Simulation summary

Crystal, Space group, Case, Functional, Result, measured
BaSn2, No. 227, -, DFT-HSE06, calculated band-gap energy (incl. SOC) 0.00 eV, -
Sc6SiTe3S2, No. 12, -, DFT-HSE06, calculated band-gap energy (incl. SOC) 0.00 eV, -
Rb4LiSn8TeBr3Cl16, No. 1, -, HSEsol, calculated band-gap energy (incl. SOC) 2.95 eV; mass per unit volume 3.68 g/cm^3; E_compound − E_competing phases 33 meV per atom, -
Ca0.892Sr0.108O, No. 225, random alloy, DFT-HSE06, calculated band-gap energy (incl. SOC) 5.22 eV; calculated minimum direct band gap 5.58 eV; calculated bowing constant of the band gap 0.25 eV, -
ordered CdTe0.875Se0.125, No. 216, -, DFT-HSE06, calculated band-gap energy (incl. SOC) 1.11 eV, -
RuPd2Pt2, No. 166, -, DFT-r2SCAN, calculated band-gap energy (incl. SOC) 0.00 eV, -
Ba4SrIr, No. 15, -, DFT-r2SCAN, calculated band-gap energy (incl. SOC) 0.00 eV, -
BaAuTe2, No. 122, -, DFT-HSE06, calculated band-gap energy (incl. SOC) 0.00 eV, -
LaGaBiSb, No. 20, -, r²SCAN+rVV10, calculated band-gap energy (incl. SOC) 0.00 eV, -
Ca2Au3As, No. 69, -, DFT-r2SCAN, calculated band-gap energy (incl. SOC) 0.00 eV, -
BaOsO3, Pm-3m, -, DFT-r2SCAN, calculated band-gap energy (incl. SOC) 0.00 eV, "band gap = 0 eV (a metal, no gap)"
ScPt2, No. 12, -, DFT-r2SCAN, calculated band-gap energy (incl. SOC) 0.00 eV, "ScPt2 (Laves, Fd-3m): band gap = 0 eV (a metal, no gap)"
CaSc2Au4In, R-3m, -, DFT-r2SCAN, calculated band-gap energy (incl. SOC) 0.00 eV, -
Na3Cu3SeS2, Cmcm, "gap: HSE06, wavelength: 589, thickness: 500", HSE06 (with r²SCAN's spin-orbit coupling added), calculated band-gap energy (incl. SOC) 1.44 eV; calculated difference between the minimum direct and fundamental band gaps including spin–orbit coupling 0.00 eV, -
La2TaS6, No. 14, -, DFT-HSE06, calculated band-gap energy (incl. SOC) 0.00 eV, -
V4AuC2S, P-6m2, -, DFT-r2SCAN, calculated band-gap energy (incl. SOC) 0.00 eV, -